With r2SCAN+rVV10, we obtain for the MoSeTe/CdI2 vdW heterojunction a binding energy per unit area of 12.58 meV Å⁻², an interlayer separation of 3.898 Å and a potential step due to the interface dipole of 0.043 eV. With r²SCAN, we obtain for Cs3GaSn4 (No. 59) a DOS at EF with SOC of 0.39 per eV per atom. With r²SCAN, we obtain for TmCuZn2O4 (No. 164) a bulk modulus K of 140 GPa. Calculations on the (001) surface of Sr2Sb2O2S3 (No. 12) (top layer half a plane of S, then Sb, from the bulk band edges) with r²SCAN yield a surface EA of 3.85 eV. Calculations on ErPtSb (F-43m) with r²SCAN yield a one-dimensional r.m.s. amplitude of vibration of erbium atoms at 0 K of 0.031 Å, a one-dimensional r.m.s. amplitude of vibration of platinum atoms at 0 K of 0.032 Å and a one-dimensional r.m.s. amplitude of vibration of antimony atoms at 0 K of 0.033 Å. Calculations on Ca3PbF8 (No. 221) ((001) biaxial strain, ε = -0.8%) with LDA yield a calculated Eg of 4.76 eV. With r²SCAN, we obtain for ScHfGa6 (No. 123) a Vzz(Sc) of 0.59 ×10²¹ V/m², a scandium electric field gradient (EFG) asymmetry parameter of 0.00, a Sc quadrupolar coupling constant CQ (absolute value) of 3.15 MHz, a highest Sc NQR frequency of 0.675 MHz, a Vzz(Hf) of -3.35 ×10²¹ V/m² and a hafnium electric field gradient (EFG) asymmetry parameter of 0.00. With HSE06+D3(BJ), we obtain for ZrSnS2Te2 (No. 8) a calculated Eg of 0.00 eV. With r²SCAN, we obtain for YScIrO6 (No. 163) a mean Ir spin magnetic moment including the spin polarization it induces of 2.83 Bohr magnetons. With PBEsol, we obtain for Mn8CoNi3Al4 (P-43m) (remark: doubtful) a lattice constant a of 5.685 Å, a ρ of 7.073 g/cc, a ⟨dNN⟩ of 2.455 Å, a minimum first-shell coordination distance d_min of Co of 2.445 Å and a largest Co–ligand distance in the first coordination shell of 2.460 Å. Calculations on Ag2ZnGeTe4 (No. 121) with r2SCAN+rVV10 yield a cell volume per atom of 30.1 Å³/atom. Measurements on NaVF3 (Pnma) find a Curie-Weiss temperature of -52.5 K (distorted perovskite, magnetic susceptibility). Calculations on perovskite NaVF3 with r2SCAN+U yield a TN of 11 K, a mean-field ordering temperature of 16 K, a paramagnetic Curie temperature θp of -14 K, a magnon band width of 2.8 meV, a max. magnon speed of 1.2 km/s and a lowest magnon velocity of 0.54 km/s. Calculations on a film of rhombohedral Bi2Te3 (0001) on hexagonal K3As (0001), coincidence cell 2 with r2SCAN+rVV10 with HSE06 band edges yield a valence band lineup (film measured from the substrate) of -0.837 eV and a conduction band lineup (film measured from the substrate) of -1.30 eV. Calculations on Ag2CdGeSe4 (No. 82) (temperature: 600, bands: hse06, carriers: electrons, doping: 19) with perturbation theory (r2SCAN) yield a high-frequency dielectric constant ε∞ used in the AMSET calculation of 8.5. With r2SCAN+rVV10, we obtain for cubic Si (100)/monoclinic As2Te3 (001) a work of separation of 1.46 J/m², a closest atomic contact across the interface of 2.37 Å and an interface dipole potential step ΔV of 0.199 eV. With r²SCAN, we obtain for Sc5Ni2Pt (No. 140) an ε2^inter(0.5 eV) of 73, an ε2^inter(0.75 eV) of 56, an ε2^inter(1 eV) of 35, an ε2^inter(1.25 eV) of 29, an ε2^inter(1.5 eV) of 21 and an ε2^inter(2 eV) of 15. Calculations on Ta2MnCo9 (No. 123) with r²SCAN yield a magnetization of 1.08 T and a spin polarization at the Fermi level of -70 %. Calculations on Cmc21 SrBi2Ta2O9(100) on Fm-3m SrO(100) with r2SCAN+rVV10 yield a work of separation of 1.04 J/m², a closest atomic contact across the interface of 2.16 Å and an interface dipole potential step ΔV of 3.46 eV. With r²SCAN, we obtain for RbGdW2O8 (No. 15) a separation of the two highest valence bands in the VBM spin channel of 0.01 eV. With r2SCAN+rVV10 with HSE06 band edges, we obtain for a Se-on-Te antisite defect in Cu2CdSiTe2Se2 (No. 42) (at the defect's most favorable μ limit) a formation energy ΔEf with the Fermi level at the center of the bandgap of -0.05 eV. With r2SCAN+rVV10, we obtain for Cs2Te3 (No. 36) a bulk modulus K of 14 GPa. Calculations on Li2In2GeSe6 (No. 9) with r2SCAN+rVV10 and r2SCAN yield an electron polaron coupling constant α of 0.958, an e⁻ polaron binding energy of 25 meV, a conduction-band polaron mass of 0.40 m_e, a hole polaron coupling constant (Froehlich alpha) of 1.74, a h⁺ polaron binding energy of 47 meV and a polaron-renormalized hole effective mass of 1.5 m_e. In experiments on C24H12 (P21/c), the optical gap is 2.8 eV (film, 100 nm, electron energy-loss spectroscopy). With M06-2X, we obtain for coronene (C24H12) (at p = 6 GPa) a calculated direct gap Eg,dir of 5.016 eV. With r²SCAN, we obtain for PtGe2 (No. 58) ((001) biaxial strain, ε = -1%) (remark: without LO-TO splitting) a highest optical phonon frequency at Γ of 251 cm-1.